Hf1 S6 Zr1 in #6, two-dimensional crystal, 1 ML
functional: PET-OMat-S+D3(BJ) (machine-learned potential)
cleavage energy Ecl: 0.4 J/m2

Bi4 Rb5 in #12
functional: r2SCAN+rVV10
mass density: 5.07 g/cm^3
energy above the lowest-energy combination of other phases: 0 meV atom⁻¹
atomisation energy per atom: 2.08 eV/atom
DOS at EF: 0.24 per eV per atom

Cs2CuO2 in Immm
functional: r2SCAN+rVV10
mass density: 6.22 g/cm^3
atomisation energy per atom: 3.31 eV/atom

C2 Hf1 Si1 in #115
functional: PW91
lowest Γ-point phonon frequency excluding acoustic modes (imaginary reported as negative): 216.2 cm⁻¹

Ba2InTaO6 in Fm-3m
functional: the Bethe-Salpeter equation (on r2SCAN's bands)
BSE binding energy of the lowest singlet exciton: 1.119 eV
energy of the first bright exciton relative to the lowest singlet exciton: 469 meV
total oscillator strength f_tot of the first bright exciton: 4.29 per nm³
oscillator strength of the first bright exciton along its strongest polarization direction: 4.3 per nm³
exciton singlet–triplet splitting: 250.7 meV

Ag2 Ba1 Bi2 in #129
functional: r²SCAN
mass density: 8.70 g/cm^3
energy above the lowest-energy combination of other phases: 9 meV atom⁻¹
atomisation energy per atom: 2.94 eV/atom
DOS at EF: 0.31 per eV per atom

In1 Li3 in #123
functional: r²SCAN
atomic volume: 19 Å3/atom

In1 Sn1 Te1 in #156, wavelength: 300, thickness: 10
functional: GGA-PBEsol
CIELAB chroma: 4
total solar absorptance of a smooth, flat surface: 23 %
visible light transmittance of a film 10 nm thick: 20 %
bandwidth of hyperbolic dispersion: 0.00 eV
reflectivity difference ΔR between polarisations at λ = 300 nm: 16 points

Mo1 Na1 O6 V1 in #11
functional: r²SCAN
remark: without LO-TO splitting
maximum zone-center phonon frequency (no LO-TO splitting): 1013 cm⁻¹

Sr2ZnN2 in I4/mmm
functional: GGA-PBE
remark: doubtful
hole eff. mass (directional harmonic avg.): 0.776 m_e

Hg1 Li8 in #162
functional: r²SCAN
atomic volume: 19 Å3/atom

Bi2 Pb1 S4 in #166
functional: r2SCAN+rVV10
mass density: 6.84 g/cm^3
energy above the lowest-energy combination of other phases: 27 meV atom⁻¹
atomisation energy per atom: 3.42 eV/atom
experimental value: Bi2 Pb1 S4 (galenobismutite, Pnma): density = 7.04 g/cm³

Ca1 F6 Hg2 in #189, start: r²SCAN
functional: G0W0@r2SCAN
min. Eg^dir (G0W0, r2SCAN start): 4.41 eV
minimum direct gap minus fundamental gap from G0W0 on top of r2SCAN: 0.06 eV

Ag2 Sr1 in #74
functional: r2SCAN+rVV10
mass density: 6.73 g/cm^3
energy above the lowest-energy combination of other phases: -45 meV atom⁻¹
atomisation energy per atom: 3.02 eV/atom
DOS at EF: 0.34 per eV per atom

As1 Tl1 in #11
functional: r²SCAN
mass density: 8.04 g/cm^3
atomisation energy per atom: 2.49 eV/atom
DOS at EF: 0.278 per eV per atom

GdPd6Ag in P4/mmm
functional: r²SCAN
mass density: 11.37 g/cm^3
energy above the lowest-energy combination of other phases: 29 meV atom⁻¹
atomisation energy per atom: 4.36 eV/atom
DOS at EF: 0.81 per eV per atom

Cu1 Fe1 Lu2 O5 in #31
functional: r²SCAN
calculated bandgap energy: 0.9 eV

Ba2 Mg1 O3 in #36
functional: r²SCAN
mass density: 5.12 g/cm^3
atomisation energy per atom: 5.14 eV/atom

Be2 Mg1 N2 in #164
functional: GGA-PBEsol
unit cell dimension a: 2.949 Å
unit-cell edge length c: 5.081 Å
mass density: 3.052 g/cm^3
mean nearest-neighbour (NN) spacing: 1.857 Å
minimum distance from Be to its nearest neighbors: 1.769 Å
longest Be bond length in the first coordination shell: 1.791 Å
experimental value: a = 2.955, c = 5.088 Å (diffraction)

Ba3 Mn1 O5 in #140
functional: r2SCAN+U
mass density: 5.83 g/cm^3

Cd1 F4 V1 in #14, start: HSE06
functional: spin-polarised G0W0@HSE06
separation between the conduction band edge and the lowest unoccupied d level in G₀W₀ starting from HSE06: 3.98 eV

wurtz-stannite Cu₂MgSiS₄
functional: r2SCANh
formation energy per atom: -0.9 eV/atom

Al1 In1 N1 Sb1 in #160
functional: r²SCAN
atomic volume: 22 Å3/atom

Ag2 P1 Rb1 S4 in #121
functional: HSE
calculated minimum direct band gap: 2.77 eV